First-principles data

When TiSiO$_{4}$ (titanium orthosilicate) (#65) is calculated with r²SCAN, the CBM effective mass is 0.92 m_e.

When příbramite (CuSbSe2) (Pnma) is calculated with r2SCAN+D4, the CBM effective mass is 0.33 m_e.

We ran r2SCAN+rVV10 on LaHI$_{2}$ (#160) and found that its CBM effective mass is 1.99 m_e.

We ran PBE+D3(BJ) on T2-Al$_{2}$MgC$_{2}$ (#164) (+1.6% (11$\bar{2}$0) biaxial strain, out-of-plane dimension fixed) and found that its CBM effective mass is 0.36 m_e.

When AlB$_{2}$N$_{2}$P (#119) (-2.4% axial strain in the [100] direction) is calculated with PBEsol, the CBM effective mass is 0.33 m_e.

When hexagonal lanthanum oxysulfide (+3% biaxial strain parallel to (0001)) is calculated with PBE, the CBM effective mass is 1.05 m_e.

We ran PBEsol on Na$_{4}$Br$_{3}$F (#221) and found that its CBM effective mass is 0.36 m_e.

When fluorite-type strontium chloride is calculated with r²SCAN, the CBM effective mass is 0.40 m_e.

When sphalerite-type cadmium telluride (at 3 gigapascals) is calculated with PBEsol, the CBM effective mass is 0.07 m_e. Experiment gives CdTe (F-43m) at ambient pressure an electron mass of 0.1 m_e (298 K).

We ran LDA on GaAl2N3 (I4/mmm) (-2.25% biaxial strain in the (100) plane) (remark: doubtful) and found that its CBM effective mass is 0.36 m_e.

We ran PBEsol on wurtzite zinc oxide (+3.6% (0001) biaxial strain, out-of-plane dimension fixed) and found that its CBM effective mass is 0.12 m_e. Experimentally, unstrained ZnO (P63mc) has an electron mass of 0.24 mₑ.

We ran PBEsol on ordered Hg$_{0.5}$Zn$_{0.5}$S (#156) and found that its CBM effective mass is 0.07 m_e.

When a two-dimensional structure of antimonselite (antimony selenide) (2 layers thick) is calculated with TPSS, the CBM effective mass is 0.20 m_e.

We ran LDA on Mg$_{3}$Al$_{3}$InSc$_{2}$O$_{12}$ (#8) and found that its CBM effective mass is 0.42 m_e.

We ran MS2 on a two-dimensional structure of NbBiSn$_{2}$O$_{6}$ (#146) (2 layers thick) and found that its CBM effective mass is 1.40 m_e.

When ordered Cd$_{0.5}$Zn$_{0.5}$S (#115) is calculated with GLLB-SC, the CBM effective mass is 0.19 m_e.

We ran r²SCAN on kyawthuite (BiSbO4) (C2/c) and found that its CBM effective mass is 0.75 m_e.

We ran PBEsol on cubic indium phosphide (#216) (-2.4% axial strain in the [111] direction) and found that its CBM effective mass is 0.05 m_e. Experiment gives unstrained InP (zincblende, F-43m) an electron mass of 0.077 m_e (300 K).

We ran r2SCAN+rVV10 on Sn$_{3}$B$_{2}$O$_{6}$ (#167) and found that its CBM effective mass is 1.87 m_e.

We ran r2SCAN+rVV10 on ordered Ge$_{0.5}$Si$_{0.5}$S$_{2}$ (#115) and found that its CBM effective mass is 0.43 m_e.

When matlockite-type BaFBr (P4/nmm) is calculated with PBE+SOC, the CBM effective mass is 0.55 m_e.

When h-gallium telluride is calculated with r2SCAN+rVV10, the CBM effective mass is 0.27 m_e.

We ran r²SCAN on vacancy-ordered double perovskite rubidium hexachlorozirconate (#225) (at the lattice parameters of Rb$_{2}$TiCl$_{6}$) (remark: doubtful) and found that its CBM effective mass is 1.67 m_e.

We ran PBEsol on NaKTe (#129) and found that its CBM effective mass is 0.22 m_e.